First-principles data

* Hf3O12SnSr4 (space group P-1, no. 2): DFT (r2SCAN) E(VB) − E(VB−1) 0.00 eV
* CaF6Se (space group C2/m, no. 12): HSE06+BSE median energy of optical transitions 8.520 eV
* BaNiP4Pd (space group I-4m2, no. 119), uniaxial strain ∥ [100]: -1%: rev-vdW-DF2 DOS within ~0.2 eV of E_F 0.361 states/eV per atom
* YAg(111) grown on TaGe2(0001): r2SCAN+rVV10 work of separation W_sep 2.57 J/m2, shortest interatomic distance across the interface 2.64 angstrom, contact potential V_c -0.97 eV
* NiGe (nickel germanide) (space group P4/nmm, no. 129): DFT (r2SCAN) Ni 3d PDOS per atom integrated over occupied states 8.9, E_F-referenced center of mass of the occupied Ni 3d partial DOS -2.54 eV, Ge 4s PDOS per atom integrated over occupied states 1.5, E_F-referenced center of mass of the occupied Ge 4s partial DOS -9.34 eV, Ge 4p PDOS per atom integrated over occupied states 2.9, E_F-referenced center of mass of the occupied Ge 4p partial DOS -4.69 eV
* Cl8PbTl6 (space group R-3, no. 148): r2SCAN+rVV10 shifted to the HSE06 gap ordinary refractive index at 589 nm 2.18, refractive index n_c at 589 nm 2.19
* Ga5La3MnO14 (space group P321, no. 150), (10-11)-oriented surface, a half layer of Ga termination above 2 O: r2SCAN+U theoretical band gap energy at the crystal face 1.27 eV
* Ta (tantalum) (space group Fd-3m, no. 227): BLYP DOS within ~0.2 eV of E_F 1.228 states/eV per atom, arithmetic mean of the Voigt and Reuss shear moduli 53.15 GPa, VRH Young's modulus 145.8 GPa, elastic stiffness coefficient c11 256.9 GPa, elastic stiffness coefficient c12 154.8 GPa, elastic stiffness coefficient c44 54.59 GPa; vs lab value: Ta (bcc, Im-3m): shear modulus 69.2 GPa; Ta (body-centered cubic, Im-3m): Young's modulus 186 GPa (298 K)
* beta-yttrium borohydride, Si at the B position (Si_B), reservoirs: phases into which the host would decompose: r2SCAN with HSE06 band edges defect formation enthalpy with the Fermi energy at midgap 1.13 eV
* ordered Ir3Si0.5Ge0.5 (space group I-42m, no. 121), uniaxial strain ∥ [001]: +1.5%: PET-MAD-S 1.6 (machine-learned potential) lowest Γ-point phonon frequency excluding acoustic modes (imaginary reported as negative) 44.76 1/cm
* HfK2SrTe4 (space group P2/m, no. 10): r2SCAN+rVV10 Sr-site V_zz -2.01 ×10²¹ V/m², quadrupole asymmetry parameter for strontium 0.88, Sr quadrupolar coupling constant C_Q (absolute value) 14.8 MHz, Sr NQR frequency ν_NQR (highest line) 2.30 MHz, Hf-site V_zz -13.9 ×10²¹ V/m², quadrupole asymmetry parameter for hafnium 0.15
* Ni3Pd5 (space group P4/mmm, no. 123): DFT (r2SCAN) C11 284 GPa, C12 119 GPa, C13 165 GPa, C33 228 GPa, C44 108 GPa, C66 62.0 GPa
* Nb8O56P15 (space group P1, no. 1): DFT (r2SCAN) C45 4.2 GPa, C46 3.0 GPa, C56 -12.1 GPa
* Au2GeSiY2 (space group P-6m2, no. 187): DFT (r2SCAN) width of the hyperbolic region 0.00 eV, average interband ε₂ between 800 and 2500 nm 31
* Cu2HgS3SeSi (space group Cm, no. 8): DFT (r2SCAN) crystal density 5.51 g cm⁻³, signed distance to the hull of all other phases (positive above) 30 meV atom⁻¹, cohesive energy per atom 3.49 eV/atom
* hexagonal gallium(III) sulfide (space group P61, no. 169), F at the S position (F_S), 6a site (0.01, 0.67, 0.71), most favorable growth conditions for the defect: r2SCAN with HSE06 band edges defect formation enthalpy with the Fermi energy at midgap 0.83 eV
* 4H-SiC(000-1) with a VSi2 overlayer: r2SCAN with HSE06 band edges (remark: this method failed its lab check) n-type Schottky barrier height 1.57 eV, p-type Schottky barrier height 1.57 eV
* MgTe (magnesium telluride) (space group R-3m, no. 166), uniaxial strain ∥ [11-20]: -2%: rVV10 V/N 33.2 Å3/atom; vs lab value: unstrained MgTe (P63mc): volume 32.42 Å³/atom (diffraction)
* CS5Zr5 (space group C2/m, no. 12): DFT (r2SCAN) width of the hyperbolic region 0.60 eV, average interband ε₂ between 800 and 2500 nm 15
* AlAu2GaO4 (space group Pmma, no. 51): DFT (PBEsol) bulk modulus B 183 GPa
* CsFeSe3U (space group Cmcm, no. 63): r2SCAN+rVV10 magnetic moment on the iron atom 3.06 μ_B, magnetic moment on the uranium atom -2.18 μ_B
* K2NaTlCl6 (space group P21/c): r2SCAN+rVV10 shifted to the HSE06 gap threshold energy for direct absorption of 1 per micrometer 3.76 eV, theoretical blueshift of the absorption onset from the bandgap 0.13 eV, threshold energy for direct absorption of 10 per micrometer 3.96 eV, 589 nm absorption coefficient due to k-conserving transitions 0.00 per μm, ideal solar cell efficiency η (thickness L = 0.5 μm, direct absorption) 0.4 %
* Ni2Sc6Si (space group Immm, no. 71): DFT (r2SCAN) net spin moment 0.00 μB/atom
* glassy Sb–Se (20 at.% Sb and 80 at.% Se): r2SCAN+rVV10 (remark: a learned potential made the glass) mass per unit volume 4.779 g cm⁻³, formation energy E_f -0.0289 eV/atom
* SnGeSSe3 (space group P3m1), Sb substituting for Ge (next to 6 Se), 1 in 6: r2SCANh (remark: doubtful) total magnetization of the cell 0.500 μ_B, highest spin moment of any atom 0.057 μ_B
* SrCr(PO4)2 (space group P-1): r2SCAN+U electron effective mass m_n* (density of states) 11 m₀, conduction-band effective DOS at 300 K 8.9e+20 per cm³, energy separation to the next conduction band of the same spin 0.06 eV, energy offset to the CBM of the other spin channel 1.91 eV, hole effective mass m_h* 4.4 m₀, DOS effective mass m*_DOS (holes) 3.6 m₀
* Ga2Te4Zn3 (space group Pmm2, no. 25): r2SCAN+rVV10 formation energy -0.41 eV/atom
* wurtzite gallium nitride (space group P63mc, no. 186), Mg at the Ga position (Mg_Ga): hybrid DFT (HSE06) (0/−1) defect level above the top of the valence band 0.13 eV, (0/−1) defect level below the bottom of the conduction band 3.07 eV; vs lab value: GaN (P63mc): defect level below the conduction band 0.597 eV (for Mg, trap from generic Mg-related defect, not the shallow acceptor); GaN (wurtzite, P63mc): defect level above the valence band 0.16 eV (for Mg, acceptor, 0/- ionization level)
* Ba2Ge3MgZn4 (space group P-4m2, no. 115): DFT (r2SCAN) (remark: metallic, and in good metals electrons carry most of the heat) Pugh's ratio B/G 1.51, longitudinal sound velocity v_L 4.18 km s⁻¹, transverse sound velocity 2.48 km s⁻¹, average sound velocity 2.75 km s⁻¹, Debye temp. 291 K, minimum phonon thermal conductivity 0.64 W/m-K
* Ag5Ga7 (space group C2/m, no. 12): DFT (r2SCAN) mean Bader atomic volume of silver 19.9 Å3, mean Bader atomic volume of gallium 17.1 Å3
* GeHg2P4Si (space group I-4, no. 82): PET-OMat-S (machine-learned potential) formation energy -0.02 eV/atom
* Cu6As4S9 (space group P1), Mg on Cu's site, site 1a at 0.85 0.94 0.61: hybrid DFT (HSE06) (+1/−1) defect level above the top of the valence band 0.54 eV, (+1/−1) defect level below the bottom of the conduction band 0.57 eV